## Zr5SiSb3 (P6_3/mcm)
DFT (r2SCAN) results
shear modulus: 74.5 GPa
Young's modulus: 186 GPa
Poisson ratio: 0.25
density: 7.47 g/cm³
hydrostatic bulk modulus: 122 GPa
universal anisotropy index: 0.02

## VFeGaC (P-3m1)
DFT (r2SCAN) results
shear modulus: 115 GPa
Young's modulus: 285 GPa
Poisson ratio: 0.24
density: 6.97 g/cm³
hydrostatic bulk modulus: 183 GPa
universal anisotropy index: 0.06

## NbGa15Bi8P8 (C2)
r2SCAN+rVV10 results
shear modulus: 35 GPa
Young's modulus: 89 GPa

## Ag5Pb2O6 (P-31m)
DFT (r2SCAN) results
shear modulus: 18.3 GPa
Young's modulus: 51.9 GPa
Poisson ratio: 0.42
density: 8.80 g/cm³
hydrostatic bulk modulus: 105 GPa
universal anisotropy index: 2.6

## Ba3Sr4(BO3)3F5 (P6_3mc)
DFT (r2SCAN) results
shear modulus: 38.9 GPa
Young's modulus: 99.5 GPa
Poisson ratio: 0.28
density: 4.88 g/cm³
hydrostatic bulk modulus: 75.0 GPa
universal anisotropy index: 0.08
experiment: density 4.814 g/cm³ (calculated from X-ray cell, X-ray diffraction)

## Ba9Bi3N2 (P-3m1)
r2SCAN+rVV10 results
shear modulus: 17.7 GPa
Young's modulus: 44.1 GPa
Poisson ratio: 0.24
density: 6.27 g/cm³
hydrostatic bulk modulus: 28.7 GPa
universal anisotropy index: 0.03

## Zn2Ti3O8 (R-3m)
DFT (r2SCAN) results
shear modulus: 59.8 GPa
Young's modulus: 159 GPa
Poisson ratio: 0.33
density: 4.61 g/cm³
hydrostatic bulk modulus: 149 GPa
universal anisotropy index: 2.9
experiment: ZnTi1.5O4 (alloy, spinel, Fd-3m): density 4.52 g/cm³ (X-ray density)

## Hf3Mo (Immm)
DFT (r2SCAN) results
shear modulus: 61.2 GPa
Young's modulus: 158 GPa
Poisson ratio: 0.29
density: 12.9 g/cm³
hydrostatic bulk modulus: 127 GPa
universal anisotropy index: 0.04

## Mn14FeCo (P4/mmm)
DFT (r2SCAN) results
shear modulus: 57 GPa
Young's modulus: 136 GPa

## La2RuIr3 (P6_3/mmc)
DFT (r2SCAN) results
shear modulus: 57.7 GPa
Young's modulus: 156 GPa
Poisson ratio: 0.35
density: 13.9 g/cm³
hydrostatic bulk modulus: 177 GPa
universal anisotropy index: 0.40

## CaAg2RhF8 (P2/m)
DFT (r2SCAN) results
shear modulus: 17.7 GPa
Young's modulus: 46.0 GPa
Poisson ratio: 0.30
density: 5.06 g/cm³
hydrostatic bulk modulus: 26.7 GPa
universal anisotropy index: 3.0

## MgHfF6 (Fm-3m)
DFT (r2SCAN) results
shear modulus: 40.8 GPa
Young's modulus: 105 GPa
Poisson ratio: 0.29
density: 4.18 g/cm³
hydrostatic bulk modulus: 83.0 GPa
universal anisotropy index: 2.9

## Lu2Mo3O12 (P-42_1m)
DFT (r2SCAN) results
shear modulus: 36.6 GPa
Young's modulus: 93.8 GPa
Poisson ratio: 0.28
density: 5.00 g/cm³
hydrostatic bulk modulus: 71.2 GPa
universal anisotropy index: 0.04

## VFe14Al (Cmmm)
DFT (r2SCAN) results
shear modulus: 78 GPa
Young's modulus: 202 GPa

## Ca2Ag3Ga2 (C2/m)
DFT (r2SCAN) results
shear modulus: 24.5 GPa
Young's modulus: 64.5 GPa
Poisson ratio: 0.32
density: 6.03 g/cm³
hydrostatic bulk modulus: 57.3 GPa
universal anisotropy index: 1.4

## AuCu3-type LaPb3
DFT (r2SCAN) results
shear modulus: 17.8 GPa
Young's modulus: 47.9 GPa
Poisson ratio: 0.35
density: 10.4 g/cm³
hydrostatic bulk modulus: 52.3 GPa
universal anisotropy index: 1.3

## Li4CaIn2GeTe4S4 (P-42m)
DFT (r2SCAN) results
shear modulus: 13 GPa
Young's modulus: 35 GPa

## Ti2V2C3 (C2/m)
DFT (r2SCAN) results
shear modulus: 157 GPa
Young's modulus: 378 GPa
Poisson ratio: 0.21
density: 5.14 g/cm³
hydrostatic bulk modulus: 213 GPa
universal anisotropy index: 0.19

## ordered Hf0.25Zr0.5Ti0.25 (I-4m2)
DFT (r2SCAN) results
shear modulus: 32.7 GPa
Young's modulus: 87.6 GPa
Poisson ratio: 0.34
density: 7.84 g/cm³
hydrostatic bulk modulus: 91.4 GPa
universal anisotropy index: 2.8

## TiNi2Zn (Fm-3m)
DFT (r2SCAN) results
shear modulus: 61.5 GPa
Young's modulus: 165 GPa
Poisson ratio: 0.35
density: 7.80 g/cm³
hydrostatic bulk modulus: 179 GPa
universal anisotropy index: 2.5

## MgV4O10 (P-1)
r2SCAN+U results
shear modulus: 51.3 GPa
Young's modulus: 125 GPa
Poisson ratio: 0.21
density: 3.54 g/cm³
hydrostatic bulk modulus: 69.2 GPa
universal anisotropy index: 0.66

## wurtzite BAs (P6_3mc)
r2SCAN+rVV10 results
shear modulus: 140 GPa
Young's modulus: 316 GPa
experiment: BAs (cubic, F-43m): Young's modulus 388 GPa (single crystal); BAs (zinc blende, F-43m): shear modulus 128 GPa (single crystal, from measured elastic constants)

## Zn5Ga4Al2 (C2/m)
DFT (r2SCAN) results
shear modulus: 25.1 GPa
Young's modulus: 67.5 GPa
Poisson ratio: 0.35
density: 6.08 g/cm³
hydrostatic bulk modulus: 72.4 GPa
universal anisotropy index: 0.51

## Sc4O3N (Pm-3m)
DFT (r2SCAN) results
shear modulus: 138 GPa
Young's modulus: 336 GPa
Poisson ratio: 0.22
density: 4.55 g/cm³
hydrostatic bulk modulus: 200 GPa
universal anisotropy index: 0.17